First-principles data

AgAsO4 (C2/c, #15); r²SCAN+U; theoretical min. direct gap 1.55 eV
Li2MgSi (F-43m, #216), temperature: 300; r2SCAN; largest eigenvalue of κ_lat (r2SCAN, phonon BTE, T = 300 K) 3.34 W/m·K; lattice contribution to the thermal conductivity at 300 K (directional average, single isotope per element, r2SCAN + BTE) 3.37 W/m·K; proportion of heat-carrying phonon scattering due to four-phonon interactions in an r2SCAN BTE calculation at 300 K 15.0 %; mean free path above which phonons carry half of the heat at 300 K (Boltzmann transport, r²SCAN) 7.9 nm; lattice contribution to the thermal conductivity along a at 300 K (Boltzmann transport, r2SCAN functional) 3.34 W/m·K; BTE-calculated b-direction phonon thermal conductivity κ_ph at 300 K in r2SCAN 3.34 W/m·K
a-SiO2 covered by Pt3Ir; r²SCAN with HSE06 band edges (remark: a learned potential made the glass; doubtful); barrier height Φ_Bp 4.09 eV
In2BNP2 (Cm, #8), -2.25% uniaxial deformation along [001]; PBEsol; min. optical phonon freq. at Γ (imag. as negative) 66.38 cm^-1
Sc4Ir3Pt (P4/mmm, #123); r2SCAN; wavelength of the reflectance dip 420 nm; reflectance at the dip minimum 29 %
K5AmMo4O16 (P2/m, #10); r2SCAN; saturation magnetisation μ_0M_s 0.16 T
Sc3VRu4 (P4/mmm, #123); r2SCAN; stiffness matrix element C11 334 GPa; stiffness matrix element C12 103 GPa; stiffness matrix element C13 103 GPa; stiffness matrix element C33 301 GPa; stiffness matrix element C44 62.7 GPa; stiffness matrix element C66 60.3 GPa
C6H9N3O5S (Cc, #9); r²SCAN+rVV10; electric field gradient V_zz at S 2.27 ×10²¹ V/m²; sulfur electric field gradient (EFG) asymmetry parameter 0.54; abs(C_Q) for S 3.81 MHz; highest S NQR frequency 2.00 MHz
K3PrTb2Se6 (C2/m, #12); r²SCAN+rVV10; hole effective mass along a 0.52 mₑ; m_h* along b 0.52 mₑ; effective hole mass along the ab-plane normal 2.8 mₑ
Cu2GeSeS2 (Imm2), (010) surface; r2SCAN; workfunction 4.64 eV
Bi3NbO5 (P-1, #2); r²SCAN+rVV10; E_f -1.78 eV/atom
BaBi2O6 (P-31m); PBEsol; C44 29.36 GPa; Voigt-Reuss-Hill Poisson ratio ν_VRH 0.319; polycrystalline longitudinal sound velocity 4.084 km s⁻¹; transverse sound velocity v_t of the polycrystalline aggregate 2.105 km s⁻¹; θ_D from elastic constants 271.3 K
BaSn4 (I4/mmm); r2SCAN; V/N 32.6 Å^3/atom
Sr3Al2Hf2SiO12 (I41/acd), site: Sr2; an estimate of Ce³⁺'s light (PBEsol ΔSCF and a learned potential's force constants); estimated Ce³⁺ Stokes shift 0.25 eV; est. emission FWHM per band (Ce³⁺ doublet, 300 K) 213 meV
LuNbO4 (P21/c); SevenNet-0 (machine-learned potential); min. optical phonon freq. at Γ (imag. as negative) -135.9 cm^-1
Ba2SbBr (P4/mmm, #123); PBEsol; density of states within about 0.2 eV of the Fermi energy 0.143 states/eV per atom; G_VRH 16.00 GPa; Hill-averaged Young's modulus 40.39 GPa; C11 44.86 GPa; C12 26.79 GPa; C13 6.01 GPa